We ran r2SCAN meta-GGA on Cu3TaTe4 (space group Pc) and found that its calculated Eg is 0.00 eV. When orthorhombic Ba₂Bi₂O₇ (space group Imma) is calculated with r2SCAN meta-GGA, the avg. Bader charge (Ba) is 1.62 e, the avg. Bader charge (Bi) is 2.59 e and the avg. Bader charge (O) is -1.20 e. We ran r2SCAN meta-GGA on Y6CrSi2S14 (space group P1) and found that its effective mass of electrons is 3.50 mₑ. When orthorhombic NbNi (space group Pmma) is calculated with r2SCAN meta-GGA, the mass density is 8.953 g/cc, the average nearest-neighbor distance is 2.619 angstrom, the unit cell dimension a is 4.374 angstrom, the cell length b is 2.695 angstrom, the lattice constant c is 4.771 angstrom and the average of the 12 shortest interatomic distances from the Ni site is 2.697 angstrom. When monoclinic In₃Al₂As₂NP₂ (space group Cm) is calculated with PET-OMAD-S (machine-learned potential), the atomic volume is 21.7 Å^3/atom. We ran r2SCAN meta-GGA on RaSbO2Br (space group Cmcm) and found that its m*h,a is 2.1 mₑ, its hole effective mass along [001] is 2.3 mₑ and its hole effective mass along b is 23 mₑ. We ran r2SCAN meta-GGA on tetragonal ZnGa₂Al (space group P4/mmm) and found that its occupation n_3d per Zn atom is 10, its occupied Zn 3d band centre relative to EF is -7.93 eV, its occupation n_4s per Ga atom is 1.3, its occupied Ga 4s band centre relative to EF is -5.89 eV, its occupation n_4p per Ga atom is 2.3 and its occupied Ga 4p band centre relative to EF is -4.42 eV. We ran r2SCAN+rVV10 on monoclinic InS (indium monosulfide) (space group C2/m) (remark: without LO-TO splitting) and found that its highest-frequency Γ mode without LO–TO splitting is 302 cm⁻¹. In experiments on InS (Pnnm), the highest zone-centre phonon is 317.6 cm⁻¹ (single crystal, 300 K, Raman scattering). When rhombohedral Y₂CBr₂ (space group R-3m) is calculated with r2SCAN+rVV10, the energy spacing of the two uppermost valence bands is 0.00 eV. We ran r2SCAN+rVV10 on cubic zinc sulfide and found that its mass density is 4.18 g/cc, its energy relative to competing phases is -571 meV atom⁻¹ and its cohesive energy per atom is 3.35 eV per atom. As measured, it has a density of 4.102 g/cm³ (sphalerite, 293 K) and a cohesive energy of 609 kJ/mol (zinc blende). When a Ta vacancy in tetragonal Sr₂GaTaO₆ (strontium gallium tantalate) (space group I4/m) is calculated with r2SCAN with HSE06 band edges, the 0–0 transition energy for electron capture starting from charge state -1 is 3.62 eV, the Franck–Condon relaxation energy on electron trapping by the -1 charge state is 3.35 eV, the average phonon energy for electron capture in charge state -1 is 50 meV, the HR factor S, lower limit (e⁻ capture, charge state -1) is 66.9 and the classical electron capture barrier for charge state -1 is 0.01 eV. When the (111) tetragonal NbPt₃ surface (space group I4/mmm) is calculated with r2SCAN meta-GGA, the surface energy σ is 2.24 J m-2. When substitutional Mg on the Na site in orthorhombic Na₂LuMoO₄(PO₄) (space group Ibca) is calculated with r2SCAN with HSE06 band edges (remark: further charges may be stable), the E(+/0) - E_VBM is 3.47 eV and the E_CBM - E(+/0) is 2.25 eV. We ran r2SCAN + spin-orbit coupling on hole transport in tetragonal Ba₂Bi₂O₅ (space group P4/mmm) (remark: The undoped crystal's own electrons and holes change the coefficient by 10 μV/K or more up to 10²⁰ per cm³ at 300 K, up to 10²⁰ at 600 K and up to 10²⁰ at 900 K, and the second set's often at heavier doping and lower temperature too. Those values, of which some even have their sign reversed, hang on the overlap, and on giving electrons and holes the same relaxation time. r2SCAN can close a real gap. HSE06 gives these bands no gap) and found that its absolute Seebeck coefficient S(T = 900 K) at doping level N = 1e+18 cm⁻³ is -33 μV/K, its absolute Seebeck coefficient S(T = 900 K) at doping level N = 1e+19 cm⁻³ is -33 μV/K, its absolute Seebeck coefficient S(T = 900 K) at doping level N = 1e+20 cm⁻³ is -27 μV/K and its absolute Seebeck coefficient S(T = 900 K) at doping level N = 1e+21 cm⁻³ is 31 μV/K. When rhombohedral Cr₄SnSe₈ (space group R-3m) is calculated with HSE06 hybrid DFT, the calculated Eg is 0.00 eV. We ran r2SCAN meta-GGA on tetragonal SrPdPtSi₂ (space group I-4m2) and found that its ρλ figure of merit along the worst transport axis is 13.9 ×10⁻¹⁶ Ω m². When hexagonal Hf₃Co₂NiGa₃ (space group P-62m) is calculated with r2SCAN meta-GGA, the avg. Bader charge (Hf) is 1.53 e, the avg. Bader charge (Co) is -1.30 e, the avg. Bader charge (Ni) is -0.91 e and the avg. Bader charge (Ga) is -0.36 e. We ran r2SCAN meta-GGA on tetragonal Pd₁₂Ag₃Al (space group P4/mmm) and found that its density of states at the Fermi level is 1.02 per eV per atom. We ran r2SCAN meta-GGA on rhombohedral HfNi₄Al₃ (space group R-3m) and found that its spectral reflectance R(λ) at 450 nm is 44 %, its spectral reflectance R(λ) at 550 nm is 47 %, its spectral reflectance R(λ) at 633 nm is 49 % and its spectral reflectance R(λ) at 650 nm is 50 %. When TiNb2O7 (space group Cm) is calculated with r2SCAN shifted to the HSE06 gap, the photon energy hν at the 1 per micron onset of direct absorption is 3.68 eV, the calculated excess of the optical onset over the energy gap is 0.89 eV, the photon energy hν at the 10 per micron onset of direct absorption is 4.18 eV, the direct optical absorption coefficient α at λ = 589 nm is 0.00 per μm and the theoretical maximum power conversion efficiency of a 0.5 μm thick solar cell from direct absorption is 0.8 %. We ran PET-MAD-S 1.6 (machine-learned potential) on orthorhombic Be₂Cd₃SSe₄ (space group Imm2) (remark: without LO-TO splitting) and found that its highest-frequency Γ mode without LO–TO splitting is 503 cm⁻¹. We ran HSE06 hybrid DFT on substitutional O on the C site neighboring interstitial H in 4H-silicon carbide (space group P6₃mc) and found that its Eb (O_C[2+] + Hᵢ[+] -> (O_C–Hᵢ)[3+], positive = bound) is -0.83 eV, its Eb (O_C[2+] + Hᵢ[−] -> (O_C–Hᵢ)[+], positive = bound) is 1.96 eV and its Eb (O_C[0] + Hᵢ[−] -> (O_C–Hᵢ)[−], positive = bound) is 0.55 eV. When Ti5Zn4Ga (space group P4/mmm) is calculated with r2SCAN meta-GGA, the L* value is 76, the a* is 1, the CIE 1976 b* coordinate is 1 and the colour coordinate C* (CIELAB) is 2. We ran r2SCAN+rVV10 on GaOCl (space group Pmmn) and found that its conduction-band mass along the layers is 0.35 mₑ, its conduction-band density-of-states effective mass is 0.37 mₑ, its electron effective density of states (Nc) at 300 K is 5.6e+18 cm^-3, its energy distance from the lowest conduction band to the next is 1.40 eV, its hole effective mass mp* is 1.9 mₑ and its in-plane hole effective mass is 1.4 mₑ.